Computed values

Crystal  Space group  Case  Method  Remark  Volume per atom [Å³/atom]  measured
monoclinic CsVN2 (cesium vanadium nitride)  C2/c  -  DFT-r2SCAN  -  22.8  -
monoclinic CuV3O8 (copper vanadium oxide)  C2/m  (010)-plane biaxial strain: +0.5%  DFT-r2SCAN  doubtful  12.2  -
SrNb6Sn6  P6/mmm  -  DFT-r2SCAN  -  21.9  -
AlB2N3  P3m1  at 10 GPa  PET-OMat-S (machine-learned potential)  -  7.2  -
trigonal CsYSnCl6 (cesium yttrium tin chloride)  P312  -  r2SCAN+rVV10  -  36.2  -
monoclinic intermetallic BaCa2Zn2  P21/m  -  DFT-r2SCAN  -  33.6  -
tetragonal Ga2PdCo2IrMn2  P-4m2  -  MACE-MPA-0 (machine-learned potential)  -  13.3  -
orthorhombic Ga2S3 (gallium sulfide)  Pbcn  -  DFT-HSE06  -  17.6  Ga2S3 (Cc): volume 21.34 Å³/atom (294 K, diffraction)